Experiment gives Ba(OH)2(H2O) (phase not stated) a density of 3.743 g/cm³ (powder, relative density). When Ba(OH)2·H2O (space group Pmc21) is calculated with r2SCAN+rVV10, the energy above hull (E_hull) is 0.0 meV atom⁻¹, the E_coh is 4.17 eV per atom and the density is 3.79 g cm⁻³.
We ran r2SCANh on KAg7B24O40 (space group P1) and found that its calculated band gap is 3.80 eV.
We ran r2SCAN on La2Zn5Ge (space group Cmcm) and found that its stiffness coefficient c11 is 142 GPa, its stiffness coefficient c12 is 43.2 GPa, its stiffness coefficient c13 is 47.7 GPa, its stiffness coefficient c22 is 136 GPa, its stiffness coefficient c23 is 31.4 GPa and its stiffness coefficient c33 is 155 GPa.
Experimentally, unstrained BaO2 (I4/mmm) has a volume of 16.52 Å³/atom (diffraction). We ran PBEsol on CaC2-type BaO2 (-2% uniaxial strain parallel to [100]) and found that its volume per atom is 15.9 Å³/atom.
When crystalline Zr3TaN4/amorphous HfO2 is calculated with r2SCAN with HSE06 band edges (remark: a learned potential made the glass; doubtful), the hole barrier height is 3.331 eV.
We ran r2SCAN on Be2GeSiN4 (space group I-4) (at 600 kelvin) and found that its median mean free path of heat-carrying phonons is 67 nm, its median phonon group velocity (heat-carrying modes) is 5.2 km s⁻¹ and its median phonon scattering time for heat-carrying modes is 11 ps.
When Y6AuTe3Se2 (space group C2/m) is calculated with r2SCAN+rVV10, the intraband plasma frequency is 2.36 eV, the root-mean-square Fermi velocity is 4.40 ×10⁵ m/s, the product of resistivity and mean free path is 39.7 ×10⁻¹⁶ Ω m², the lowest Drude plasma frequency is 2.29 eV, the largest principal plasma frequency is 2.43 eV and the ρλ along the most favorable axis is 37.2 ×10⁻¹⁶ Ω m².
We ran r2SCAN on the Cr-Fe-Ir compound CrFe4Ir (space group F-43m) and found that its intraband plasma frequency is 3.85 eV, its root-mean-square Fermi velocity is 3.92 ×10⁵ m/s, its product of resistivity and mean free path is 13.6 ×10⁻¹⁶ Ω m² and its current spin polarization is -4 %.
We ran r2SCAN+U on Rb2PuTa2O7 (space group I4/mmm) and found that its spontaneous magnetization is 0.35 T and its spin polarisation at the Fermi level is 81 %.
When KNaGdTaO5 (space group P4/nmm) is calculated with HSE06, the optical permittivity ε_opt is 3.16, the refraction index is 1.78, the birefringence is 0.047, the optical reflectivity at photon energies below Eg is 0.078 and the electronic polarizability is 13.2 Å³ per formula unit.
When K3Ho2YSe6 (space group C2/m) is calculated with r2SCAN+rVV10 shifted to the HSE06 gap, the n∞ is 2.27, the optical permittivity ε_opt is 5.15, the index of refraction n for 589 nm light is 2.41, the long-wavelength Δn is 0.119, the birefringence at 589 nm is 0.162 and the Abbe coefficient is 12.
We ran HSE06 on the La-Pd-Ga compound La3Pd4Ga4 (space group Immm) and found that its volume per atom is 21.6 Å³/atom.